When La2MgZn16 (R3m) is calculated with r2SCAN meta-GGA, the shear modulus is 57.0 GPa, the Young's modulus is 139 GPa, the Poisson ratio is 0.22, the density is 7.11 g/cm³, the hydrostatic bulk modulus is 83.7 GPa and the universal anisotropy index is 0.04. When CaPd2Ge2 (I4/mmm) is calculated with r2SCAN meta-GGA, the shear modulus is 31.0 GPa, the Young's modulus is 84.1 GPa, the Poisson ratio is 0.35, the density is 7.05 g/cm³, the hydrostatic bulk modulus is 95.5 GPa and the universal anisotropy index is 0.57. We ran r2SCAN meta-GGA on Hf₃Ni₄Sb₂As₂ (I4̄2m, no. 121) and found that its shear modulus is 69.3 GPa, its Young's modulus is 176 GPa, its Poisson ratio is 0.27, its density is 9.51 g/cm³, its hydrostatic bulk modulus is 126 GPa and its universal anisotropy index is 0.01. We ran r2SCAN meta-GGA on Cs₂CuMnCl₆ (C2/m, no. 12) and found that its shear modulus is 8 GPa and its Young's modulus is 21 GPa. We ran r2SCAN meta-GGA on KYbSiS₄ (P2₁, no. 4) and found that its shear modulus is 16.1 GPa, its Young's modulus is 40.3 GPa, its Poisson ratio is 0.25, its density is 3.54 g/cm³, its hydrostatic bulk modulus is 25.2 GPa and its universal anisotropy index is 1.2. Experiment gives KYbSiS4 (monoclinic) a density of 3.621 g/cm³ (single crystal, calculated from X-ray cell, X-ray diffraction). We ran r2SCAN meta-GGA on Ta₃W₂ (I4/mmm, no. 139) and found that its shear modulus is 64.6 GPa, its Young's modulus is 178 GPa, its Poisson ratio is 0.38, its density is 17.7 g/cm³, its hydrostatic bulk modulus is 241 GPa and its universal anisotropy index is 0.18. Experiment gives Ta0.6W0.4 (alloy, Im-3m) a Young's modulus of 290 GPa (polycrystal, powder metallurgy, read from smoothed curve) and a bulk modulus of 237.9 GPa (298 K, ultrasonic pulse superposition). We ran r²SCAN+rVV10 on C14H10N4 (P-1) and found that its shear modulus is 7.6 GPa, its Young's modulus is 19.9 GPa, its Poisson ratio is 0.32, its density is 1.49 g/cm³, its hydrostatic bulk modulus is 13.9 GPa and its universal anisotropy index is 8.4. We ran r2SCAN meta-GGA on Na₁₅Mg₄Al₇Sn₄O₃₀ (C2, no. 5) and found that its shear modulus is 86 GPa and its Young's modulus is 211 GPa. We ran r2SCAN meta-GGA on W₂FeB₂ (P4/mbm, no. 127) and found that its shear modulus is 198 GPa, its Young's modulus is 492 GPa, its Poisson ratio is 0.24, its density is 14.1 g/cm³, its hydrostatic bulk modulus is 318 GPa and its universal anisotropy index is 0.29. We ran r2SCAN meta-GGA on ScZr₃Ir₄ (Pmmm, no. 47) and found that its shear modulus is 54.8 GPa, its Young's modulus is 150 GPa, its Poisson ratio is 0.37, its density is 12.9 g/cm³, its hydrostatic bulk modulus is 195 GPa and its universal anisotropy index is 0.14. We ran r2SCAN meta-GGA on Zr3Pt4Si4 (Immm) and found that its shear modulus is 97.8 GPa, its Young's modulus is 252 GPa, its Poisson ratio is 0.29, its density is 10.8 g/cm³, its hydrostatic bulk modulus is 198 GPa and its universal anisotropy index is 0.05. We ran r2SCAN meta-GGA on Mg₈Au₆Al (R3̄, no. 148) and found that its shear modulus is 35.3 GPa, its Young's modulus is 92.0 GPa, its Poisson ratio is 0.30, its density is 7.94 g/cm³, its hydrostatic bulk modulus is 77.9 GPa and its universal anisotropy index is 0.22. We ran r2SCAN meta-GGA on SrCdZnSb₂ (P3m1, no. 156) and found that its shear modulus is 18 GPa and its Young's modulus is 48 GPa. We ran r2SCAN meta-GGA on Y₈CuSe₄S₃ (R3̄m, no. 166) and found that its shear modulus is 43.8 GPa, its Young's modulus is 111 GPa, its Poisson ratio is 0.27, its density is 5.38 g/cm³, its hydrostatic bulk modulus is 80.5 GPa and its universal anisotropy index is 1.3. When Cr3B2 (P4/mbm) is calculated with r2SCAN meta-GGA, the shear modulus is 217 GPa, the Young's modulus is 506 GPa, the Poisson ratio is 0.17, the density is 6.64 g/cm³, the hydrostatic bulk modulus is 252 GPa and the universal anisotropy index is 0.03. In the lab, Cr3B2 (phase not stated) shows a density of 6.1 g/cm³. We ran r²SCAN+rVV10 on Sr₄P₃ (I4̄3d, no. 220) and found that its shear modulus is 24.3 GPa, its Young's modulus is 61.8 GPa, its Poisson ratio is 0.27, its density is 3.76 g/cm³, its hydrostatic bulk modulus is 44.9 GPa and its universal anisotropy index is 0.47. We ran r²SCAN+rVV10 on Na₂GeS₃ (P2₁/c, no. 14) and found that its shear modulus is 13 GPa and its Young's modulus is 33 GPa. We ran r2SCAN meta-GGA on YNb2Ru5B2 (Cmmm) and found that its shear modulus is 125 GPa, its Young's modulus is 320 GPa, its Poisson ratio is 0.28, its density is 9.59 g/cm³, its hydrostatic bulk modulus is 244 GPa and its universal anisotropy index is 0.09. When ErRhSi (Pnma, no. 62) is calculated with r2SCAN meta-GGA, the shear modulus is 70.8 GPa, the Young's modulus is 182 GPa, the Poisson ratio is 0.28, the density is 9.44 g/cm³, the hydrostatic bulk modulus is 140 GPa and the universal anisotropy index is 0.52. We ran r2SCAN meta-GGA on Mn₂Si (Pnma, no. 62) and found that its shear modulus is 73.8 GPa, its Young's modulus is 189 GPa, its Poisson ratio is 0.28, its density is 6.17 g/cm³, its hydrostatic bulk modulus is 140 GPa and its universal anisotropy index is 1.3. Experiment gives Mn2Si (phase not stated) a density of 6.2 g/cm³ (288 K). When Au₆In₂Si (R3̄m, no. 166) is calculated with r2SCAN meta-GGA, the shear modulus is 22.8 GPa, the Young's modulus is 64.0 GPa, the Poisson ratio is 0.40, the density is 13.7 g/cm³, the hydrostatic bulk modulus is 110 GPa and the universal anisotropy index is 0.19. When FeNiP (P6̄2m, no. 189) is calculated with r2SCAN meta-GGA, the shear modulus is 78 GPa and the Young's modulus is 202 GPa. We ran r2SCAN meta-GGA on HfRhAl5 (P4/mmm) and found that its shear modulus is 76.6 GPa, its Young's modulus is 191 GPa, its Poisson ratio is 0.25, its density is 5.93 g/cm³, its hydrostatic bulk modulus is 125 GPa and its universal anisotropy index is 0.12. When VMoC2 (P63/mmc) is calculated with r2SCAN meta-GGA, the shear modulus is 229 GPa and the Young's modulus is 554 GPa.